First-principles data

r²SCAN+rVV10 run on tetradymite (Bi2Te2S) in R-3m finished: specific isochoric heat capacity cv at T = 298 K = 0.173 kJ/(kg K)
an optimally tuned hybrid (PBE-based, with a spin-orbit correction) run on SbSiTe3 in R-3 finished: calculated optimally tuned hybrid-functional separation between the lowest direct gap and the fundamental gap = 0.00 eV
r²SCAN run on K3Lu(PO4)2 (potassium lutetium double phosphate) in P21/m finished: average second-order on-site IFC of K atoms = 48 N/m, average second-order on-site IFC of Lu atoms = 256 N/m, average second-order on-site IFC of P atoms = 1009 N/m, average second-order on-site IFC of O atoms = 320 N/m
r²SCAN run on CsAs3O8 in C2/c finished: stiffness coefficient c11 = 85.0 GPa, stiffness coefficient c12 = 61.0 GPa, stiffness coefficient c13 = 53.3 GPa, stiffness coefficient c22 = 112 GPa, stiffness coefficient c23 = 47.6 GPa, stiffness coefficient c33 = 98.0 GPa
r²SCAN with HSE06 band edges run on T2-MgAl2C2 in P-3m1, vanadium atom occupying a Mg lattice site, in the growth regime where the defect forms most readily finished: formation energy with the Fermi level at midgap = 1.33 eV
r²SCAN run on Sc2Rh6P in Fm-3m, Ni at an interstitial site (Ni_{i}) finished: E_bind (single Ni interstitial) = -2.32 eV, volume occupied by a single inserted Ni atom = 12.8 Å3, ΔM_tot of the cell on adding one Ni atom = 0.00 μB
r²SCAN run on ScZr3C2S2 in P3m1 finished: density of states at the Fermi level = 0.38 per eV per atom
r²SCAN + spin-orbit coupling run on Sr3Se2S in Immm, holes finished: maximum power factor divided by relaxation time at 300 K = 6.5 ×10¹⁰ W/(m K² s), maximum power factor divided by relaxation time at 600 K = 20 ×10¹⁰ W/(m K² s), maximum power factor divided by relaxation time at 900 K = 38 ×10¹⁰ W/(m K² s)
MACE-MPA-0 (machine-learned potential) run on ScPdNiGa in F-43m finished: bulk modulus = 129 GPa
HSE06 run on AgAl3As2Se2 in P-4m2 finished: calculated electronic band gap = 2.06 eV
r²SCAN run on SnV4S8 in F-43m finished: ΔHf = -1.05 eV atom⁻¹
PBEsol run on Fe3Ge in Pm-3n finished: density of states N(E) averaged over approximately EF ± 0.4 eV = 0.748 states/eV per atom, spin polarisation of the electronic states near the Fermi level = -10.88 %, largest atomic spin magnetic moment = 2.280 μB, E_MAE (easy axis > 0) = 0.000 meV atom⁻¹, MAE density (easy axis if positive) = 0.000 MJ/m³, local orbital moment on the most magnetic species = 0.053 μB; vs observed: Fe3Ge (Pm-3m): ordered moment 2.2 μB (for Fe, by magnetisation measurements)
HSE06 run on Tl2PdCl4 in P4/mmm finished: calculated minimum direct band gap = 2.70 eV, calculated band gap including spin-orbit coupling = 1.85 eV, calculated lowest direct energy gap with spin–orbit effects = 2.67 eV
r²SCAN+rVV10 run on Na2WS4 in I-42m finished: cohesive energy including spin-orbit coupling = 4.14 eV atom⁻¹
r²SCAN+U run on Na4AlCr3O8 in R-3m finished: spacing between the uppermost valence band and the next one of like spin = 0.03 eV
r²SCAN run on Co4SnS8 in F-43m finished: vibrational free energy F_vib at T = 50 K = 49 meV atom⁻¹, vibrational free energy F_vib at T = 100 K = 47 meV atom⁻¹, vibrational free energy F_vib at T = 200 K = 36 meV atom⁻¹, vibrational free energy F_vib at T = 298 K = 17 meV atom⁻¹, vibrational free energy F_vib at T = 600 K = -83 meV atom⁻¹, vibrational free energy F_vib at T = 1000 K = -274 meV atom⁻¹